With r²SCAN+rVV10, we obtain for triclinic C₁₄H₃₀O₂₂S₂Zn in No. 2 an average volume of zinc atoms by Bader partitioning of 8.8 Å³, an average volume of hydrogen atoms by Bader partitioning of 2.6 Å³, an average volume of carbon atoms by Bader partitioning of 9.3 Å³, an average volume of oxygen atoms by Bader partitioning of 17.7 Å³ and an average volume of sulfur atoms by Bader partitioning of 5.2 Å³. With r²SCAN, we obtain for tetragonal SrCu₄Au₈ in No. 139 a strontium 4d density of states at the Fermi energy per eV per strontium atom of 0.25, a copper 3d density of states at the Fermi energy per eV per copper atom of 0.097 and a gold 5d density of states at the Fermi energy per eV per gold atom of 0.065. Calculations on monoclinic BaErFe₄O₇ in No. 5 with r²SCAN+U yield a volume per atom of 13.6 Å3/atom. Calculations on hexagonal LuCuSi in No. 186 (+1% biaxial strain in the (0001) plane) with r²SCAN yield a min. optical phonon freq. at Γ (imag. as negative) of 103.6 cm-1. With r²SCAN+rVV10, we obtain for orthorhombic LiHF in No. 69 a H quadrupolar coupling constant C_Q (absolute value) of 0.218 MHz, a highest H NQR frequency of 0.165 MHz, a V_zz at the F nucleus of -0.33 ×10²¹ V/m² and a quadrupole asymmetry parameter for fluorine of 0.08. With PBE+D3, we obtain for Ca₃Fe₂Si₃O₁₂ garnet a unit-cell edge length a of 12.102 angstrom. Experiment gives Ca3Fe2Si3O12 (Ia-3d) a = 12.068 Å (350 K, diffraction). Calculations on Ba4As2ClBr in P2/m with r²SCAN yield a min. optical phonon freq. at Γ (imag. as negative) of 46.88 cm-1. With r²SCAN, we obtain for trigonal RhRu₂O₆ in No. 150 a net magnetization of 0.10 μB per atom. With r²SCAN, we obtain for tetragonal Ti₄O₅ in No. 87 an E_f of -2.95 eV atom⁻¹. With r²SCAN, we obtain for tetragonal Ca₂Ag₂Zn in No. 127 a ρ × λ (worst axis) of 14.1 ×10⁻¹⁶ Ω m². With r²SCAN, we obtain for the (100) face of orthorhombic BaVO₂(SeO₃)F in No. 61 (terminated by O (out of BaO), with Se, O, 2 O, Ba (out of BaO), F, V, O, O, V, F and BaO beneath, from the bulk band edges) a surface ionisation energy of 7.20 eV. With r²SCAN shifted to the HSE06 gap, we obtain for trigonal K₃LuSb₂O₆ in No. 164 a RI (long-wavelength limit) of 1.87, an electronic dielectric constant of 3.49, a n at 589 nm of 1.92, a long-wavelength refractive-index anisotropy of 0.076, a Δn(589 nm) of 0.096 and a V_d of 21. With r²SCAN, we obtain for Pd3PtBi2 in Immm a volume per atom of 19.2 Å3/atom. Calculations on Cr(Ca) in monoclinic Ca₄SiN₄ in No. 14 (site 4e at 0.05 0.08 0.38) with r²SCAN with HSE06 band edges (remark: further charges may be stable) yield an ε(4+/3+) − E_v of 0.36 eV, an E_c − ε(4+/3+) of 2.10 eV, an ε(3+/2+) − E_v of 0.51 eV, an E_c − ε(3+/2+) of 1.95 eV, an ε(2+/+) − E_v of 1.09 eV and an E_c − ε(2+/+) of 1.37 eV. Calculations on tetragonal YV₂Ga₄ in No. 139 with r²SCAN yield a B_0 of 102 GPa. With r²SCAN+U shifted to the HSE06 gap, we obtain for cobaltarthurite (CoFe₂(AsO₄)₂(OH)₂·4H₂O) a direct-transition absorption onset at α = 1 × 10⁴ cm⁻¹ of 3.29 eV, a computed optical absorption onset relative to E_g of 0.30 eV, a direct-transition absorption onset at α = 10 × 10⁴ cm⁻¹ of 3.85 eV, an absorption coefficient at 589 nm from direct transitions of 0.00 per μm and a maximum theoretical PV efficiency for a 0.5-micrometer-thick absorber (direct absorption only) of 2.5 %.